PBEsol run on PbMgSnSe3 (Imm2) finished: bulk modulus K = 56 GPa
r2SCAN run on V2CoIr9 (P4/mmm) finished: bulk modulus K = 333 GPa
r2SCAN run on ZrCrSi (Pnma) finished: bulk modulus K = 126 GPa
r²SCAN+rVV10 run on La6Sb3As2P (C2/m) finished: bulk modulus K = 65 GPa
r2SCAN run on ScRh4Si2 (Pnma) finished: bulk modulus K = 217 GPa
r²SCAN+rVV10 run on Na3Ca3AlSb4 (P63mc) finished: bulk modulus K = 34 GPa
r²SCAN+U run on CoAuO2 (P63/mmc) finished: bulk modulus K = 213 GPa
PBEsol run on vacancy-ordered double perovskite cesium hexabromotellurate finished: bulk modulus K = 12 GPa; vs lab value: bulk modulus 14 GPa (powder, synchrotron X-ray diffraction to 10.3 GPa in neon)
MACE-MPA-0 (machine-learned potential) run on TiCu2Pt (P4mm) finished: bulk modulus K = 142 GPa
r2SCAN run on Sc6NiAl2 (P-62m) finished: bulk modulus K = 74 GPa
PBEsol run on Sc5Ir (C2/m) finished: bulk modulus K = 69 GPa
r2SCAN run on BiNiSe (Pmn21) finished: bulk modulus K = 82 GPa
r2SCAN run on Ti2Se3 (P21/m) finished: bulk modulus K = 55 GPa
r2SCAN run on Fe2Sb3Te (Pm) finished: bulk modulus K = 68 GPa
r²SCAN+U run on Ni3VO4(AsO4) (C2/m) finished: bulk modulus K = 147 GPa
r²SCAN+U run on Ce2SeF4 (R-3m) finished: bulk modulus K = 101 GPa